potassium manganese chloride (K2MnCl6) in Fm-3m | r²SCAN+U shifted to the HSE06 gap | absorption coefficient at 589 nm from direct transitions 0.028 per μm | ideal solar cell efficiency η (thickness L = 0.5 μm, direct absorption) 12.1 %
C, Pt migration by the interstitial mechanism, diamond-cubic, charge 0 | RPA+ on r²SCAN's orbitals (remark: r2SCAN's own value at that k-point differs by 0.43 eV from that with the cell's usual sampling, so the defect's levels disperse or its state differs) | E_m (3D) 4.66 eV
indium molybdenum fluoride (InMoF6) in Fm-3m | HSE06 hybrid DFT | theoretical minimum vertical gap between the valence and conduction bands 3.07 eV
thallium indium gallium bromide (TlIn2GaBr4) in P2/m | r²SCAN+rVV10 | m_h* (11° from a*) 0.33 m0 | b-axis hole effective mass 0.34 m0 | m_h at 11° to [001] 0.35 m0
K3Po2S in P-62m | r²SCAN+rVV10 | DOS at E_F with SOC 0.28 per eV per atom
Y6SnP2S3 in C2/m | r2SCAN meta-GGA | CIE L* 60 | CIELAB red-green coordinate a* 3 | CIELAB yellow-blue coordinate b* 0.00 | C* value in CIELAB color space 3
LuIn3 intermetallic in Pm-3m | r2SCAN meta-GGA | mean atomic volume 23.7 A^3/atom [measured: volume 23.59 Å³/atom (diffraction)]
FePdPtAg in P4mm | r²SCAN + SOC | local orbital moment on Pd for spin quantisation along the c axis 0.031 μ_B | local orbital moment on Ag for spin quantisation along the c axis 0.002 μ_B
RuCuAl intermetallic in Cmcm | HSE06 hybrid DFT | theoretical bandgap energy 0.00 eV
TiCu4ZnAl2 in P4/mmm | r2SCAN meta-GGA | average net Bader charge per Ti atom 1.31 e | average net Bader charge per Cu atom -0.97 e | average net Bader charge per Zn atom 0.12 e | average net Bader charge per Al atom 1.23 e
RbYbZrF7 in Cmcm | r²SCAN + SOC | spin splitting ΔE_VB 0.00 meV | valence-band spin-splitting strength α_v 0.00 eV Å | spin-orbit-induced spin splitting in the conduction band 0.00 meV | spin-splitting coefficient α_CB 0.00 eV Å
Na2MgInF7 in Pnma | r2SCAN meta-GGA | electric field gradient V_zz at Mg 1.04 ×10²¹ V/m² | electric field gradient asymmetry η at the magnesium nucleus 0.58 | magnitude of e²qQ/h at the Mg site 5.01 MHz | highest Mg NQR frequency 1.42 MHz | electric field gradient V_zz at In 7.48 ×10²¹ V/m² | electric field gradient asymmetry η at the indium nucleus 0.70